Computed values

1. hexagonal Ni2ZrSi (nickel zirconium silicide) (No. 194): r²SCAN bare plasma frequency ω_pl 3.49 eV, rms band velocity at the Fermi level 3.21 ×10⁵ m/s, λ × ρ_0 16.0 ×10⁻¹⁶ Ω m², minimum plasma frequency 2.06 eV, highest plasma frequency ω_p in any direction 4.02 eV, resistivity scaling figure of merit ρλ for the best axis 13.1 ×10⁻¹⁶ Ω m²
2. orthorhombic Ti5Si4 (titanium silicide) (No. 62), neutral titanium vacancy (V_{Ti}), site 8d at 0.16 0.63 0.83, Ti-rich: r²SCAN ΔE_f 2.9 eV
3. tetragonal intermetallic TiTa (No. 123), neutral tantalum vacancy (V_{Ta}) (14-fold site), 32-atom cell, Ti-rich: MACE-MPA-0 (machine-learned potential) ΔE_f 1.9 eV
4. orthorhombic intermetallic Ta3Pd2Pt2 (No. 65): r²SCAN σ_abs/V for a small spherical nanoparticle in water at λ = 400–700 nm 14 μm²/μm³, σ_abs/V for a small spherical nanoparticle in water at λ = 700–1350 nm 4.1 μm²/μm³
5. SiO2 (C2/m): r²SCAN enthalpy of formation -3.0 eV/atom; vs experiment: SiO2 (alpha quartz, P3121): formation enthalpy = -910.94 kJ/mol, or -3.1471 eV/atom
6. tetragonal BaCdTiSe4 (barium cadmium titanium selenide) (No. 125), on the lattice of BaZnTiSe4: r²SCAN ε(0) 8
7. trigonal AlCaAtO6 (No. 163): r2SCAN shifted to the HSE06 gap zero-frequency electronic refractive index 1.97, optical dielectric constant 3.87, optical constant n at 589 nm 2.05, long-wavelength birefringence 0.155, birefringence (λ = 589 nm) 0.189, reciprocal dispersive power 14
8. tetragonal AlLaSrGeN4 (No. 82), site: Sr: PBEsol ΔSCF, scaled to measurement est. first 4f-to-5d transition energy of Ce(III) in absorption 2.19 eV
9. orthorhombic intermetallic Ca3Pt (No. 63): r2SCAN+rVV10 (remark: metallic, and in good metals electrons carry most of the heat) bulk/shear modulus ratio 1.86, longitudinal wave velocity 3.47 km s⁻¹, transverse acoustic velocity 1.94 km s⁻¹, average sound speed v_avg 2.16 km s⁻¹, Debye temp. 207 K, κ_ph,min 0.42 W/m·K
10. orthorhombic intermetallic Ba3Mg4Sn4 (No. 71), 119Sn Mössbauer parameters: r²SCAN average isomer shift relative to CaSnO3 or SnO2 1.86 mm/s
11. monoclinic MnNbO4 (manganese niobium oxide) (No. 6): r2SCAN+U stiffness matrix element C44 75.7 GPa, stiffness matrix element C55 68.9 GPa, stiffness matrix element C66 33.9 GPa, stiffness matrix element C15 32.5 GPa, stiffness matrix element C25 22.4 GPa, stiffness matrix element C35 54.1 GPa
12. triclinic Sr2WN3 (strontium tungsten nitride) (No. 2): r²SCAN (remark: without LO-TO splitting) maximum zone-center phonon frequency (no LO-TO splitting) 901 cm-1